First-principles data

- Na$_{5}$TaS$_{4}$Br$_{2}$ (Amm2): DFT-HSE06 theoretical band gap 3.6 eV
- MgZnO2 (P-3m1): vdW-DF-cx theoretical band gap 2.0 eV [expt.: Mg0.5Zn0.5O (alloy): band gap 4.5 eV (film, metastable solid solution)]
- BaCmSi$_{4}$N$_{7}$ (P6$_{3}$mc): DFT-r2SCAN theoretical band gap 2.8 eV
- Cs$_{4}$La$_{3}$PaS$_{8}$ (R-3m): r²SCAN+rVV10 theoretical band gap 0.0 eV
- TcRbCsF6 (No. 163): DFT-HSE06 theoretical band gap 4.5 eV
- barium hexahydroxocuprate(II) (P2$_{1}$/c): DFT-HSE06 theoretical band gap 4.3 eV
- 3C-silicon carbide (F-43m): QSGW theoretical band gap 2.5 eV [expt.: band gap 2.4 eV (cubic 3C zincblende)]
- zirconium diselenide (R-3m), (0001) biaxial strain, ε = -1.5%: DFT (LDA) theoretical band gap 0.0 eV [expt.: unstrained ZrSe2 (1T, P-3m1): band gap 1.1 eV]
- titanium(IV) carbonate (Pa-3): DFT-HSE06 theoretical band gap 3.8 eV
- AuAl$_{5}$S$_{8}$ (F-43m): r²SCANh theoretical band gap 2.2 eV
- RhGeSb (P2$_{1}$/c): DFT-HSE06 theoretical band gap 0.0 eV
- Cd2SiTe4 (I-42m), on the lattice of Hg2SiTe4: DD-r²SCANH theoretical band gap 2.4 eV